{"formula": "ordered GeS0.25Se0.75", "sg": "Pm", "xc": "optB88-vdW", "computed largest energy gap near the Fermi level [eV]": 0.978, "computed energy gap between occupied and unoccupied states [eV]": 0.978, "measured": "GeS0.25Se0.75 (alloy, Pnma): band gap 1.27 eV (nanostructure, diffuse reflectance)"}
{"formula": "Ga2IrO6", "sg": "Pnnm", "xc": "HSE06", "size of the largest magnetic moment inside any iridium atomic sphere [μ_B]": 0.35, "size of the largest magnetic moment inside any oxygen atomic sphere [μ_B]": 0.15}
{"formula": "antifluorite magnesium germanide", "case": "in the Mg2Si lattice", "xc": "r²SCAN", "ν_VRH": 0.165, "longitudinal wave velocity of the polycrystalline aggregate [km/s]": 6.362, "S-wave velocity of the polycrystalline material [km/s]": 4.031, "Debye temperature from elastic wave velocities [K]": 477.6, "measured": "unstrained Mg2Ge (Fm-3m): Debye temperature 492 K (single crystal, from elastic constants)"}
{"formula": "FeC3O3Se", "sg": "P-1", "xc": "r2SCAN+rVV10", "average Bader volume per Fe atom [Å³]": 10.0, "average Bader volume per C atom [Å³]": 10.3, "average Bader volume per O atom [Å³]": 19.1, "average Bader volume per Se atom [Å³]": 31.2}
{"formula": "CaNb3S6", "sg": "P6_322", "xc": "r²SCAN", "mean atomic volume [Å^3/atom]": 21.0}
{"formula": "AmP2O7", "sg": "Pca2_1", "xc": "r²SCAN", "formation enthalpy [eV/atom]": -2.58}
{"formula": "YbCoGe2", "sg": "Cmcm", "xc": "r²SCAN", "rate of change of the top mode's frequency with pressure [cm-1/GPa]": 4.9, "Grüneisen parameter of the highest-frequency mode": 1.56, "lowest mode Grüneisen constant from 50 cm-1 upwards": 0.9, "bulk modulus (K) [GPa]": 99}
{"formula": "BaSrPdSi3", "sg": "Fmmm", "xc": "r²SCAN", "interband imaginary permittivity ε″ at 3 eV": 12, "interband imaginary permittivity ε″ at 5 eV": 6.0}
{"formula": "Mo3Tc4RuAl2", "sg": "P4/mmm", "xc": "PBEsol", "density [g/cm3]": 9.70, "energy relative to competing phases [meV atom⁻¹]": 43, "density of states at the Fermi level [per eV per atom]": 0.65}
{"formula": "CaNiPd", "sg": "Imma", "xc": "r²SCAN", "optical absorption per unit volume of a small spherical particle in water between 400 and 700 nm [μm²/μm³]": 21, "optical absorption per unit volume of a small spherical particle in water between 700 and 1350 nm [μm²/μm³]": 5.2}
{"formula": "GdCo3B2", "sg": "P6/mmm", "xc": "r²SCAN", "DOS(EF) [per eV per atom]": 0.34}
{"formula": "Ca3Pt3Ga8", "sg": "C2/m", "xc": "r²SCAN", "optical absorption per unit volume of a small spherical particle in water between 400 and 700 nm [μm²/μm³]": 16, "optical absorption per unit volume of a small spherical particle in water between 700 and 1350 nm [μm²/μm³]": 4.2}
{"formula": "Zn2SnTe2Se2", "sg": "P2", "case": "at 4 GPa", "xc": "N12", "lowest zone-centre optic mode frequency (negative when imaginary) [cm⁻¹]": 49.67}
{"formula": "La4Rh2Pd", "sg": "I-42d", "xc": "r²SCAN", "average Bader volume per La atom [Å³]": 23.9, "average Bader volume per Rh atom [Å³]": 30.2, "average Bader volume per Pd atom [Å³]": 30.1}
{"formula": "Hf3RhSi3", "sg": "Cmcm", "xc": "r²SCAN", "product of resistivity and electron mean free path along the least favourable axis [×10⁻¹⁶ Ω m²]": 49.4}
{"formula": "Sr2VN3", "sg": "Cmce", "xc": "r2SCAN shifted to the HSE06 gap", "computed absorption onset relative to the band gap [eV]": 0.01, "direct optical absorption onset E_onset at 10 μm⁻¹ [eV]": 3.15, "linear absorption coefficient (direct transitions, 589 nm) [per μm]": 0.00, "ideal solar conversion efficiency of a 0.5 micron thick PV cell without phonon-assisted absorption [%]": 12.6}
{"formula": "Mg3Al2Si3O12", "sg": "Ia-3d", "xc": "PBE0", "computed bandgap energy [eV]": 7.83, "measured": "band gap 8.7 eV (pyrope, 300 K, normal-incidence specular reflectance)"}
{"formula": "palladium(II) bromide", "sg": "Pa-3", "xc": "PBEsol+DMFT", "largest persistent d-electron local moment in the paramagnet [μ_B]": 0.153, "maximum short-time (τ = 0) d-shell moment [μ_B]": 0.962, "ratio of the quasiparticle effective mass to the band mass": 1.217}
{"formula": "Gd2S3-type yttrium oxide", "sg": "Pnma", "xc": "G0W0 with spin-orbit coupling", "computed bandgap energy [eV]": 4.82, "measured": "Y2O3 (Ia-3): band gap 5.6 eV (approximate)"}
{"formula": "Rb2CoBr5", "sg": "Pmmm", "xc": "r2SCAN+U+rVV10", "net magnetic moment μ [μB/atom]": 0.00}
{"formula": "Cs2RbO", "sg": "C2/m", "xc": "r2SCAN+rVV10", "Rb–O nearest-neighbor distance [Å]": 2.79, "Cs–O nearest-neighbor distance [Å]": 2.85}
{"formula": "strontium arsenide", "sg": "P-3m1", "xc": "vdW-DF3-opt2", "remark": "without LO-TO splitting", "highest phonon wavenumber at q = 0 (without LO–TO splitting) [cm⁻¹]": 161}
{"formula": "BaNiRhZn", "sg": "R3m", "xc": "r²SCAN", "product of resistivity and electron mean free path along the least favourable axis [×10⁻¹⁶ Ω m²]": 55.3, "current spin polarization [%]": 35}
{"formula": "m-zirconia", "case": "pair made of substitutional scandium on the zirconium site and substitutional yttrium on the zirconium site", "xc": "r²SCAN", "Eb for (Sc_Zr-Y_Zr) (q = -2) from Sc_Zr (q = -1) + Y_Zr (q = -1) (positive = bound) [eV]": -0.13}
{"formula": "Sr2NiPt3SiGe3", "sg": "P-4m2", "xc": "HSE06", "density of electronic states g(E) within roughly 0.4 eV on either side of the Fermi level [states/eV per atom]": 0.405, "mixing energy relative to Sr2NiPt3Si4 and Sr2NiPt3Ge4 in the P-4m2 structure [meV atom⁻¹]": 3.880}
{"formula": "SrGa2As2", "sg": "P2/m", "case": "substitutional oxygen on the arsenic site, Wyckoff position 2n (0.26, 0.5, 0.53)", "xc": "r2SCAN with HSE06 band edges", "remark": "further charges may be stable", "unpaired electron count at charge +1": 0.00, "unpaired electron count at charge 0": 1, "unpaired electron count at charge -1": 0.00, "unpaired electron count at charge -3": 0.00}
{"formula": "Co2VO3(PO4)", "sg": "Cm", "xc": "r2SCAN+U", "energy above the convex hull [meV atom⁻¹]": 9, "density [g/cm3]": 4.14}
{"formula": "Bi3TaO7", "sg": "P-1", "xc": "r²SCAN", "remark": "without LO-TO splitting", "highest phonon wavenumber at q = 0 (without LO–TO splitting) [cm⁻¹]": 835}
{"formula": "Ag2HgO4", "sg": "I41/a", "xc": "r²SCAN", "lowest zone-centre optic mode frequency (negative when imaginary) [cm⁻¹]": 72.45, "isotropic average of the lattice thermal conductivity tensor at 300 K [W m-1 K-1]": 3.626, "lattice thermal conductivity κ⊥ (normal to c) at 300 K [W m-1 K-1]": 3.392, "κL,c(300 K) [W m-1 K-1]": 4.093, "directionally averaged lattice thermal conductivity at 300 K without isotope scattering [W m-1 K-1]": 3.638}
{"formula": "Cs2Pa2PuTe6", "sg": "C2/m", "xc": "r2SCAN+rVV10", "average Bader volume per Cs atom [Å³]": 40.9, "average Bader volume per Pa atom [Å³]": 23.9, "average Bader volume per Pu atom [Å³]": 24.4, "average Bader volume per Te atom [Å³]": 49.6}
{"formula": "Hf2N2S", "sg": "P-3m1", "xc": "r²SCAN", "mean atomic volume [Å^3/atom]": 14.1}
{"formula": "bismuth titanate", "sg": "Cc", "xc": "r²SCAN", "elastic constant C44 [GPa]": 36.4, "elastic constant C55 [GPa]": 60.3, "elastic constant C66 [GPa]": 49.3, "elastic constant C15 [GPa]": 7.0, "elastic constant C25 [GPa]": 6.6, "elastic constant C35 [GPa]": 7.1}